Calculated properties

1. orthorhombic AlYBa2S5 (Cmc2_1): r2SCAN+rVV10 Ba rms displacement from equilibrium along a, ⟨u_a²⟩^(1/2), at 298 K 0.088 Å, RMS atomic displacement (Ba, b axis, 298 K) 0.113 Å, rms vibrational amplitude of barium in the c direction at 298 K 0.107 Å, Y rms displacement from equilibrium along a, ⟨u_a²⟩^(1/2), at 298 K 0.081 Å, RMS atomic displacement (Y, b axis, 298 K) 0.097 Å, rms vibrational amplitude of yttrium in the c direction at 298 K 0.096 Å
2. Fr2PdBi2 (Cmcm): r2SCAN+rVV10 convex hull distance ΔE_hull 0.0 meV per atom, density 7.74 g/cc, SOC-corrected formation energy -0.465 eV atom⁻¹
3. CsLaSnSe3 (P21/m): r2SCAN+rVV10 closest Sn–Se contact distance 2.63 Å, closest La–Se contact distance 2.96 Å, closest Cs–Se contact distance 3.60 Å
4. cubic IrV6Sb (Pm-3): r2SCAN (remark: metallic, and in good metals electrons carry most of the heat) B/G 2.22, longitudinal speed of sound 6.13 km s⁻¹, shear-wave speed cs 3.25 km s⁻¹, average sound speed v_avg 3.63 km s⁻¹, θD 447 K, minimum lattice thermal conductivity 1.2 W/mK
5. Sc4GeTe4 (C2/m): r2SCAN+rVV10 total solar absorptance of an opaque surface 59 %, visible light transmission (VLT) through a 10 nm film 34 %, energy width ΔE of the hyperbolic window 0.00 eV, mean interband ε″ (800–2500 nm) 6.6
6. trigonal ordered Si0.5Ge0.5 (P-3m1): PBEsol mean atomic volume 21 Å³ per atom
7. α-CoV2O6 (C2/m), temperature: 300: Boltzmann equation in r2SCAN+U (remark: without scattering by spins) isotropically averaged lattice contribution to the thermal conductivity at 300 K (DFT+U, r2SCAN functional) 4.82 W/mK, lattice thermal conductivity along the least conductive direction at 300 K (BTE, r2SCAN+U) 2.70 W/mK, lattice thermal conductivity anisotropy κ_max/κ_min at 300 K (r2SCAN+U, BTE) 2.65
8. orthorhombic VNiTe2 (Cmce): r2SCAN+rVV10 mean atomic volume 22 Å³ per atom
9. YAtBr2 (C2/m): r2SCAN+rVV10 hole effective mass along a direction 2° from [101] 2.5 mₑ, hole effective mass along a direction 4° from [10−1] 3.3 mₑ, effective hole mass parallel to b 6.0 mₑ
10. triclinic Ta4WCrZr2C8 (P-1), -3% equibiaxial strain in (001): PBEsol density of states N(E) averaged over approximately EF ± 0.4 eV 0.334 states/eV per atom, DOS spin polarization near EF -2.16 %, maximum atom-resolved spin moment 1.442 μ_B, strain energy per atom 42.29 meV per atom, average in-plane stress (tensile positive) -21.27 GPa
11. tetragonal FeCaAsF (P4/nmm): r2SCAN net magnetic moment μ 0.0 μB/atom
12. L12 GaPu3: r2SCAN average QTAIM atomic volume of Pu 24.4 Å^3, average QTAIM atomic volume of Ga 25.1 Å^3
13. tetragonal CdTl4I6 (P4/mnc): r2SCAN+rVV10 and r2SCAN Fröhlich coupling constant α for electrons 2.31, electron polaron stabilization energy 27 meV, electron-polaron mass m_pol 0.51 mₑ, hole polaron coupling constant (Froehlich alpha) 3.16, hole polaron binding energy 38 meV, hole polaron effective mass 1.2 mₑ
14. ZnBeSe2 (I-42d), self-trapped hole: r2SCAN (remark: no self-trapped carrier was found) polaron binding energy 0.00 eV
15. monoclinic HfSe3(101)/orthorhombic Cs2Se3(010) heterointerface: r2SCAN+rVV10 with HSE06 band edges barrier height for holes going from the film to the substrate -0.162 eV, barrier height for electrons going from the substrate to the film -0.974 eV
16. cubic SrGeO3 (Pm-3m): r2SCAN computed minimum vertical gap between the valence and conduction bands 1.71 eV; vs lab value: smallest direct gap = 3.5 eV (cubic perovskite)
17. tetragonal CoMoVTi (P4mm): r2SCAN mean atomic volume 14 Å³ per atom
18. monoclinic Cr2EuKO8 (C2/m): r2SCAN elastic constant C46 -1.5 GPa
19. hexagonal Hg3Sr(10-11) surface (P6_3/mmc), outermost layer 2 Hg, subsurface Sr: r2SCAN outward displacement of the outermost Hg atoms relative to the slab centre -0.05 Å
20. tetragonal InMg2AgTe4 (I-42m), at a temperature of 300 K: r2SCAN+rVV10 phonon frequency below which 50% of the heat is carried for a grain size of 100 nm 30 cm^-1, phonon frequency below which 90% of the heat is carried for a grain size of 100 nm 80 cm^-1
21. orthorhombic In3SbSeS (Cmcm): r2SCAN avg. distance from S to its 6 NNs 2.888 Å
22. monoclinic IrPr2NaO6(001) surface (P2_1/c), outermost layer 1.5 O (out of 2 O), subsurface NaIr, from the bulk band edges: r2SCAN (remark: 4f levels left out) VBM depth below vacuum 4.6 eV
23. orthorhombic RbTiO5P (Pna2_1): r2SCAN me* 6.60 mₑ
24. KTaS5 (P21/c), interstitial H: HSE06 (+/-) defect level above the top of the valence band 1.15 eV, (+/-) defect level below the bottom of the conduction band 1.28 eV
25. amorphous Si60C40 at 2.569 g/cm³: r2SCAN (remark: a learned potential made the glass) low-frequency dielectric constant 14.709
26. 1T-ZrS2 (P-3m1), Nb on Zr's site: HSE06 (+/0) defect level above the top of the valence band 0.91 eV, (+/0) defect level below the bottom of the conduction band 0.76 eV, (0/-) defect level above the top of the valence band 1.48 eV, (0/-) defect level below the bottom of the conduction band 0.19 eV
27. La2Si2O7 (P1), N on O's site, site 1a at 0.56 0.63 0.11: r2SCAN with HSE06 band edges ZPL position for electron capture by a center of charge 0 4.07 eV, reorganisation energy λ for electron capture by a centre of charge 0 1.36 eV, mean energy of the phonons coupled to electron capture by a center of charge 0 75 meV, lower bound to the Huang-Rhys S factor for electron capture at a centre in charge state 0 18.1, luminescence band maximum for radiative capture of an electron by the defect with charge 0 2.71 eV
28. monoclinic NbKOI4 (C2): HSE06 computed energy gap 1.5 eV
29. monoclinic LuHOSe (P2_1/m): EV93 computed minimum direct energy gap 3.255 eV
30. hexagonal MnCa6N5(10-12) surface (P6_3/mcm): r2SCAN surface energy σ 0.9 J m-2
31. C14H10N2 (P21/c): HSE06 computed energy gap 3.3 eV
32. monoclinic RhTa (P2_1/m): PBEsol incompressibility 251 GPa